Computed values

r2SCAN gives NiP (Cmc21, no. 36) a plasma energy of 2.77 eV, a Fermi-surface rms average of v_F of 3.22 ×10⁵ m/s, a resistivity–mean free path product (ρλ) of 22.6 ×10⁻¹⁶ Ω m², an ω_p,min of 2.04 eV, an ω_p,max of 3.77 eV and a ρλ along the most favorable axis of 14.0 ×10⁻¹⁶ Ω m².
MS2 predicts that CdCu2SiS2TeSe (P1, no. 1) (remark: doubtful: it includes the strain energy of another functional's geometry) has an excess enthalpy over a mechanical mixture of C2 Cu2CdSiS2Se2 and C2 Cu2CdSiS2Te2 of 5.629 meV atom⁻¹.
r2SCAN gives Ba5Mg4Zn4 (I4/m) a formation energy from the elements of -0.13 eV atom⁻¹.
In the lab, MnAs (P63/mmc) shows a saturation moment per atom of 1.7 μB (hexagonal NiAs-type, single crystal, 0 K, magnetization). r2SCAN gives alpha-MnAs (P63/mmc) a magnetic moment of 1.83 μB per atom.
a dielectric-dependent hybrid with spin–orbit coupling predicts that β-Al1.25Ga0.75O3/β-Al1.25In0.25Ga0.5O3 on β-Al1.25Ga0.75O3(001) has a conduction band discontinuity ΔE_c (positive if higher in β-Al1.25In0.25Ga0.5O3) of -0.562 eV, a calculated band gap E_g of β-Al1.25Ga0.75O3 of 6.701 eV and a calculated band gap E_g of β-Al1.25In0.25Ga0.5O3 of 6.085 eV.
r2SCAN with HSE06 band edges gives the point defect O_P in CuSi2P3 (Cc, no. 9) (Wyckoff 4a (0.12, 0.08, 0.37), at the chemical potential limit that most favors the defect) a midgap formation energy of 2.03 eV.
G₀W₀@r2SCAN predicts that Y2MoO12Se3 (P-1, no. 2) has an electron energy at the onset of rapid impact ionization from G0W0 of 9.46 eV, a calculated G0W0 band gap used for the impact ionization rates of 5.04 eV, a G0W0 onset energy for rapid impact ionization by hot holes of 10.6 eV and a G0W0 quasiparticle lifetime of electrons 15 eV above the conduction band minimum of 1.47 fs.
PET-OMat-S (machine-learned potential) gives Cu3Rh (I4/mmm, no. 139) an atomic volume of 12.5 Å³ per atom.
r2SCAN+rVV10 predicts that the point defect Al_Ga in GaIn2As2Sb (P-3m1, no. 164) (site fraction 1/4) has an electronic density of states near the Fermi level (within about 0.4 eV) of 0.427 states/eV per atom.
r2SCAN+rVV10 predicts that SnK2Te3 (Cmce, no. 64) has a m*_h,b of 1.0 m0, a hole mass parallel to the c-axis of 1.1 m0 and a m_h* (∥ a) of 11 m0.
r2SCAN gives the Sn3Ca2O8(1 0 0) surface (C2/m, no. 12) a γ_surf of 0.85 J/m2.
r2SCAN gives MnCr3 (P4/mmm, no. 123) a lightness (L*) of 71, a CIELAB a* of 1, a CIE b* of -3 and a CIELAB chroma C* of 3.
a learned potential, on slabs that it relaxed and DFT didn't predicts that GaGeO2 (R-3m, no. 166) has a mean surface energy γ of the equilibrium morphology (slabs relaxed by ML force field, not by DFT) of 0.90 J/m2, a Wulff area fraction of the main facet family from slabs relaxed with a machine-learning potential but not with DFT of 35 %, a flatness of the equilibrium crystal shape from slabs relaxed with a machine-learning potential rather than DFT of 1.26, an elongation of the Wulff construction from slabs optimized with a machine learning interatomic potential but not with DFT of 1 and a Wulff shape sphericity (MLIP-relaxed slabs, no DFT relaxation) of 0.93.
r2SCAN with spin–orbit coupling gives Cd2Ba2As3 (C2/m, no. 12) (remark: The undoped crystal's own electrons and holes change the coefficient by 10 μV/K or more up to 10¹⁹ per cm³ at 600 K and up to 10¹⁹ at 900 K, and the second set's often at heavier doping and lower temperature too. Those values, of which some even have their sign reversed, hang on the gap, and on giving electrons and holes the same relaxation time. r2SCAN usually makes a gap too narrow. HSE06 gives these bands a gap of 0.65 eV) an undoped electrical conductivity normalised by relaxation time τ (third principal axis, 300 K) of 0.00040 ×10¹⁸ per Ω m s, an undoped electrical conductivity normalised by relaxation time τ (third principal axis, 600 K) of 0.027 ×10¹⁸ per Ω m s and an undoped electrical conductivity normalised by relaxation time τ (third principal axis, 900 K) of 0.13 ×10¹⁸ per Ω m s.
r2SCAN predicts that AuCuLa (P-6m2, no. 187) has a plasma energy of 5.00 eV, a Fermi-surface rms average of v_F of 6.03 ×10⁵ m/s, a resistivity–mean free path product (ρλ) of 12.5 ×10⁻¹⁶ Ω m², an ω_p,min of 4.20 eV, an ω_p,max of 5.35 eV and a ρλ along the most favorable axis of 11.1 ×10⁻¹⁶ Ω m².
r2SCAN gives GaYSr2S5 (Cmc21, no. 36) (300 K) a force from third-order IFCs as % of that from second-order IFCs at classical thermal displacements of 20, a percentage contribution of four-phonon processes to the scattering of heat-carrying phonons of 8 and a Wigner coherence term as a percentage of total κ_L of 7.
HSE06 with spin–orbit coupling gives n-type conduction in ordered Sb2Te1.5Se1.5 (Cm, no. 8) a Seebeck coefficient S at T = 900 K and doping concentration 1e+18 cm⁻³ of 9 μV K⁻¹, a Seebeck coefficient S at T = 900 K and doping concentration 1e+19 cm⁻³ of -108 μV K⁻¹ and a Seebeck coefficient S at T = 900 K and doping concentration 1e+20 cm⁻³ of -140 μV K⁻¹.
r2SCAN predicts that Sc4InSnC2 (P-6m2) has a principal EFG component V_zz at the C site of 0.49 ×10²¹ V/m² and an EFG asymmetry (C) of 0.00.
PET-OMAD-S (machine-learned potential) gives AuYSrSe3 (Cmcm, no. 63) a formation energy from the elements of -1.49 eV atom⁻¹.
r2SCAN gives La5N4F (Immm, no. 71) an interband part of Im ε(ω) at a photon energy of 0.5 eV of 29, an interband part of Im ε(ω) at a photon energy of 0.75 eV of 6.4, an interband part of Im ε(ω) at a photon energy of 1 eV of 2.6, an interband part of Im ε(ω) at a photon energy of 1.25 eV of 1.2, an interband part of Im ε(ω) at a photon energy of 1.5 eV of 0.67 and an interband part of Im ε(ω) at a photon energy of 2 eV of 0.75.
r2SCAN+rVV10 gives PuP2H8Cl6 (Fm-3m, no. 225) a magnetic moment of 0.00 μB per atom.
r2SCAN predicts that TmNi2B2C (I4/mmm) has a reflectance trough wavelength of 490 nm and a reflectivity at the bottom of the spectral dip of 47 %.
mBEEF gives P substituting for Se in InSbSe2 (R-3m) (1 in 14) a calculated E_LUMO − E_HOMO of 0.000 eV.
HSE06 predicts that the (110) surface of La4SbSe2S (Imma) (9.1 Å film) has an E_vac − E_F of 2.57 eV.